First-principles data

Mg3PN (space group No. 62) / r2SCAN / band gap E_g neglecting spin-orbit coupling (r2SCAN): 2.05 eV
caesium tetrachloroaurate (space group No. 15) / r2SCAN / band gap E_g neglecting spin-orbit coupling (r2SCAN): 2.01 eV
Zn2InSbO6 (space group No. 15) / r2SCAN / band gap E_g neglecting spin-orbit coupling (r2SCAN): 1.72 eV
Ag2GaAlSe4 (space group No. 82) / r2SCAN / band gap E_g neglecting spin-orbit coupling (r2SCAN): 1.34 eV
Na8HfP4 (space group No. 227) / r2SCAN / band gap E_g neglecting spin-orbit coupling (r2SCAN): 1.91 eV
InF4 (space group C2/m) / r2SCAN / band gap E_g neglecting spin-orbit coupling (r2SCAN): 4.55 eV
Sr2CaAlO4F (space group Fmmm) / r2SCAN / band gap E_g neglecting spin-orbit coupling (r2SCAN): 5.25 eV
Cs3Mo2O7Br (space group P63/mmc) / r2SCAN / band gap E_g neglecting spin-orbit coupling (r2SCAN): 3.37 eV
Ba3Bi2F12 (space group P1) / r2SCAN / band gap E_g neglecting spin-orbit coupling (r2SCAN): 5.87 eV
SrSiN2 (space group No. 14) / r2SCAN / band gap E_g neglecting spin-orbit coupling (r2SCAN): 3.40 eV [lab value: band gap = 4.2 eV (powder, diffuse reflectance)]
C9H6BrNO (space group No. 14) / r2SCAN / band gap E_g neglecting spin-orbit coupling (r2SCAN): 3.25 eV
barium titanium oxide (space group No. 11) / r2SCAN / band gap E_g neglecting spin-orbit coupling (r2SCAN): 4.20 eV [lab value: BaTiO3 (perovskite, P4mm): band gap = 3.3 eV (approximate)]
CsSrH2F (space group No. 123) / r2SCAN / band gap E_g neglecting spin-orbit coupling (r2SCAN): 3.18 eV
CdTh(AsO4)2 (space group I-4m2) / r2SCAN / band gap E_g neglecting spin-orbit coupling (r2SCAN): 3.94 eV
C6H18MgN4O12S2 (space group No. 2) / r2SCAN / band gap E_g neglecting spin-orbit coupling (r2SCAN): 5.19 eV
LiSrGaN2 (space group No. 12) / r2SCAN / band gap E_g neglecting spin-orbit coupling (r2SCAN): 2.52 eV
KF·2H2O (space group No. 26) / r2SCAN / band gap E_g neglecting spin-orbit coupling (r2SCAN): 5.98 eV
CsRbSiTeSeS (space group No. 12) / r2SCAN / band gap E_g neglecting spin-orbit coupling (r2SCAN): 2.42 eV
Ba2CaIn2O6 (space group No. 139) / r2SCAN / band gap E_g neglecting spin-orbit coupling (r2SCAN): 1.52 eV
BiSc(BO3)2 (space group R-3) / r2SCAN / band gap E_g neglecting spin-orbit coupling (r2SCAN): 4.19 eV
RbKNaBi (space group No. 186) / r2SCAN / band gap E_g neglecting spin-orbit coupling (r2SCAN): 0.37 eV
CuBeP (space group P4/nmm) / r2SCAN / band gap E_g neglecting spin-orbit coupling (r2SCAN): 0.77 eV
Cs2BO2(OH) (space group No. 62) / r2SCAN / band gap E_g neglecting spin-orbit coupling (r2SCAN): 3.74 eV
Na3BaSr2Bi3 (space group No. 38) / r2SCAN / band gap E_g neglecting spin-orbit coupling (r2SCAN): 0.95 eV